{"compound": "Ra3IBr5", "space_group": "Amm2, No. 38", "method": "r2SCAN+rVV10", "magnetic moment [μB per atom]": 0.00}
{"compound": "La4Ru3", "space_group": "I-43d, No. 220", "method": "r²SCAN", "magnetic moment [μB per atom]": 0.00}
{"compound": "rock-salt LaTe(001) slab", "system": "13.0 Å thick film", "method": "RPBE", "work function [eV]": 2.91}
{"compound": "stumpflite (PtSb)", "method": "r²SCAN", "phonon-limited resistivity at 300 K [μΩ cm]": 18.4}
{"compound": "bcc Ag", "method": "EAM (force field)", "volume [Å³ per atom]": 17.2, "experiment": "Ag (Fm-3m): volume 17.05 Å³/atom (293 K, diffraction)"}
{"compound": "In5GaP6", "space_group": "P-4m2, No. 115", "method": "HSEsol", "calculated widest gap near the Fermi level [eV]": 1.462, "calculated gap between filled and empty levels [eV]": 1.462}
{"compound": "GeSbI", "space_group": "P3m1, No. 156", "method": "r2SCAN+D4", "density [g/cm³]": 5.13, "energy above competing phases [meV/atom]": 120}
{"compound": "NaAcS2", "space_group": "R-3m, No. 166", "method": "HSE", "calculated least direct gap [eV]": 4.04, "density [g/cm³]": 4.76, "energy above competing phases [meV/atom]": 7}
{"compound": "RhPtAl2", "space_group": "P4/mmm, No. 123", "method": "MACE-MPA-0 (machine-learned potential)", "lowest optical phonon at the zone centre (negative if imaginary) [cm⁻¹]": 78.52}
{"compound": "AgCu2Sn", "space_group": "P-6m2, No. 187", "method": "GGA-PBEsol", "lowest optical phonon at the zone centre (negative if imaginary) [cm⁻¹]": 85.63}
{"compound": "Na2AuGa", "space_group": "P6_3/mmc, No. 194", "method": "r²SCAN", "formation energy [eV per atom]": -0.28}
{"compound": "CsYCdS3", "space_group": "R3m, No. 160", "method": "r²SCAN", "density [g/cm³]": 4.26, "energy above competing phases [meV/atom]": 18}
{"compound": "fergusonite LaNbO4", "space_group": "C2/c, No. 15", "method": "GGA-PBEsol", "lattice constant a [Å]": 7.237, "lattice constant b [Å]": 11.41, "lattice constant c [Å]": 5.151, "density [g/cm³]": 6.043, "mean distance to the nearest neighbour [Å]": 1.974, "β of the conventional cell [°]": 130.1, "experiment": "a = 7.358, b = 11.538, c = 5.213 Å (single crystal, single-crystal X-ray diffraction, on the paper's own axes), density 5.906 g/cm³ (monoclinic, powder, X-ray density, XRD unit cell)"}
{"compound": "Ca(OH)2·H2O", "space_group": "Pmc2_1, No. 26", "method": "r2SCAN+rVV10", "magnetic moment [μB per atom]": 0.00}
{"compound": "Fe2BeAl", "space_group": "I4/mmm, No. 139", "method": "r²SCAN", "density [g/cm³]": 5.38, "energy above competing phases [meV/atom]": 74, "cohesive energy [eV/atom]": 4.34, "states at Fermi level [per eV per atom]": 0.48}
{"compound": "VZr2N3", "space_group": "I4/mmm, No. 139", "method": "GGA-PBEsol", "remark": "not the ground state", "lowest optical phonon at the zone centre (negative if imaginary) [cm⁻¹]": 154.6}
{"compound": "Cs3Li3SbAs", "space_group": "R3m", "method": "HSE", "calculated least direct gap [eV]": 2.03}
{"compound": "MgS2", "space_group": "R-3m", "method": "GGA-PBEsol", "remark": "doubtful", "static dielectric constant": 9.1}
{"compound": "InCu2Sn", "space_group": "P-6m2, No. 187", "system": "in the unit cell of AgCu2Sn", "method": "GGA-PBE", "density of states within about 0.2 eV of the Fermi level [states/eV per atom]": 0.368, "mean Fermi velocity [10⁵ m/s]": 10.53}
{"compound": "InGeAsO6", "space_group": "P312, No. 149", "method": "r2SCAN+rVV10, averaged at 300 K", "mean hole mass [mₑ]": 4.42}
{"compound": "SnVO(PO4)", "space_group": "P-1, No. 2", "method": "r2SCAN+U", "remark": "the magnetic order is undecided", "largest atomic moment [μB]": 1.53, "magnetisation [T]": 0.00, "lead of parallel spins over the best other order [meV per magnetic atom]": 0.0}
{"compound": "Sm3WO6(BO3)", "space_group": "P63", "method": "r²SCAN", "remark": "4f moments left out", "magnetic moment [μB per atom]": 0.00}
{"compound": "Ti2Cd", "space_group": "I4/mmm", "system": "-0.8% biaxial strain in the (001) plane", "method": "GGA-PBEsol", "strain normal to the (001) plane [%]": 0.764}
{"compound": "AcBr3", "space_group": "P63/m", "method": "GGA-PBEsol", "remark": "doubtful", "hole mass (harmonic mean over directions) [m_e]": 0.743}